Simulation summary

* OsBa2H6 in Fm-3m, no. 225: r2SCAN meta-GGA constant-volume heat capacity at 50 K 43.2 J/(mol K), constant-volume heat capacity at 100 K 64.8 J/(mol K), constant-volume heat capacity at 200 K 89.1 J/(mol K), constant-volume heat capacity at 298 K 115.2 J/(mol K), constant-volume heat capacity at 600 K 167.4 J/(mol K), constant-volume heat capacity at 1000 K 197.1 J/(mol K)
* Hf2Al6Si in C2/m: r2SCAN meta-GGA ΔE_hull 99 meV/atom, E_coh per atom 4.62 eV per atom, DOS at the Fermi level 0.41 per eV per atom, bare Sommerfeld coefficient 8.64 mJ/(mol K²), density 5.98 g/cm^3, ΔE_f with SOC -0.291 eV per atom
* Pd5MgYSi2 in P4/mmm, no. 123: r2SCAN meta-GGA ΔE_hull 89 meV/atom, E_coh per atom 4.73 eV per atom, DOS at the Fermi level 0.18 per eV per atom, bare Sommerfeld coefficient 3.87 mJ/(mol K²), density 7.80 g/cm^3
* SrTiNiAs2 in F222: PBEsol+DMFT Sommerfeld coefficient γ 2.055 mJ/(mol K²)
* Ir3RhCa2Sb4 in P-4m2, no. 115: r2SCAN meta-GGA ΔE_hull 60 meV/atom, E_coh per atom 4.72 eV per atom, DOS at the Fermi level 0.41 per eV per atom, bare Sommerfeld coefficient 9.7 mJ/(mol K²), density 9.68 g/cm^3, ΔE_f with SOC -0.585 eV per atom
* Ga2ZnCuSc4 in R-3m, no. 166: r2SCAN meta-GGA ΔE_hull 7 meV/atom, E_coh per atom 3.92 eV per atom, DOS at the Fermi level 0.66 per eV per atom, bare Sommerfeld coefficient 12.40 mJ/(mol K²), density 5.12 g/cm^3
* Gd2C2BrCl in Cm: r2SCAN+rVV10 ΔE_hull 1 meV/atom, E_coh per atom 5.85 eV per atom, DOS at the Fermi level 0.26 per eV per atom, bare Sommerfeld coefficient 3.72 mJ/(mol K²), density 5.92 g/cm^3
* Zn5Ni6Si in Immm, no. 71: r2SCAN meta-GGA ΔE_hull 0.0 meV/atom, E_coh per atom 3.65 eV per atom, DOS at the Fermi level 0.37 per eV per atom, bare Sommerfeld coefficient 10.3 mJ/(mol K²), density 8.55 g/cm^3
* TiCaSiO5 in P21/c, no. 14, element: Ca: a learned potential, harmonic, at constant volume, without any electrons' part, on a structure that the potential relaxed and DFT didn't constant-volume heat capacity C_V at 298 K (MLIP, harmonic approximation) 136.8 J/(mol K); vs measured: heat capacity 139 J/(mol K) (powder, 300 K, DSC)
* OsYRb2O6 in Fm-3m, no. 225: r2SCAN meta-GGA ΔE_hull 20 meV/atom, E_coh per atom 5.17 eV per atom, DOS at the Fermi level 0.37 per eV per atom, bare Sommerfeld coefficient 8.6 mJ/(mol K²), density 6.31 g/cm^3, ΔE_f with SOC -2.100 eV per atom
* NiWO4 in P2/c: r2SCAN+U, quasi-harmonic to first order, at constant pressure, with the electrons' part, if any heat capacity at constant pressure at 300 K (r2SCAN+U) 111.0 J/(mol K); vs measured: heat capacity 29.1 cal/(mol K)
* MgZr2Pt in P4mm: r2SCAN meta-GGA ΔE_hull 89 meV/atom, E_coh per atom 5.25 eV per atom, DOS at the Fermi level 0.47 per eV per atom, bare Sommerfeld coefficient 4.48 mJ/(mol K²), density 8.27 g/cm^3, ΔE_f with SOC -0.543 eV per atom
* NiCaAs2 in Cmcm, no. 63: r2SCAN meta-GGA ΔE_hull 38 meV/atom, E_coh per atom 3.88 eV per atom, DOS at the Fermi level 0.36 per eV per atom, bare Sommerfeld coefficient 3.36 mJ/(mol K²), density 5.52 g/cm^3
* Pd6BeSb2 in P-62m: r2SCAN meta-GGA ΔE_hull 7 meV/atom, E_coh per atom 4.19 eV per atom, DOS at the Fermi level 0.26 per eV per atom, bare Sommerfeld coefficient 5.49 mJ/(mol K²), density 10.47 g/cm^3, ΔE_f with SOC -0.465 eV per atom
* Ru4YSi6 in I-42m, no. 121: PBEsol+DMFT Sommerfeld coefficient γ 17.80 mJ/(mol K²)
* MoRu in Pmma: DFT (PBEsol) softest optical mode frequency at q = 0 (negative if unstable) 83.40 cm-1, isotropically averaged linear thermal expansion coefficient (TEC) at 300 K 8.320 10⁻⁶/K, average Grüneisen parameter at 300 K 2.664, constant-pressure heat capacity at 300 K 50.10 J/(mol K), 298.15 K entropy 70.06 J/(mol K)
* In3CuLa12 in P4/mmm, no. 123: r2SCAN meta-GGA ΔE_hull 63 meV/atom, E_coh per atom 3.89 eV per atom, DOS at the Fermi level 1.16 per eV per atom, bare Sommerfeld coefficient 44.0 mJ/(mol K²), density 6.75 g/cm^3
* In5ZrY4 in P4/mmm, no. 123: r2SCAN meta-GGA ΔE_hull 30 meV/atom, E_coh per atom 3.97 eV per atom, DOS at the Fermi level 0.61 per eV per atom, bare Sommerfeld coefficient 14.3 mJ/(mol K²), density 6.70 g/cm^3
* Si5As6H2 in I-43m, no. 217: a learned potential, harmonic, at constant volume, on a structure that the potential relaxed and DFT didn't constant-volume heat capacity C_V at 298 K (MLIP, harmonic approximation) 256 J/(mol K)
* Mo4N3 in I4/mmm, no. 139, in the Ti4N3 lattice: PBEsol+DMFT Sommerfeld coefficient γ 19.495 mJ/(mol K²)
* TlZn2Nb in P4/mmm, no. 123: PBEsol+DMFT Sommerfeld coefficient γ 2.944 mJ/(mol K²)
* MgCuAg2 in I-4m2: r2SCAN meta-GGA ΔE_hull 68 meV/atom, E_coh per atom 2.89 eV per atom, DOS at the Fermi level 0.28 per eV per atom, bare Sommerfeld coefficient 2.64 mJ/(mol K²), density 7.89 g/cm^3
* amorphous hafnium scandium oxide (Hf0.56Sc0.44O1.78): r2SCAN+rVV10 (remark: a learned potential made the glass) vibrational entropy S_vib at 300 K 2.31 k_B per atom, zero-point vibrational energy 68.1 meV/atom
* VTiHfS6 in P3m1, no. 156, in the HfTiVSe6 lattice: PBEsol+DMFT Sommerfeld coefficient γ 53.424 mJ/(mol K²)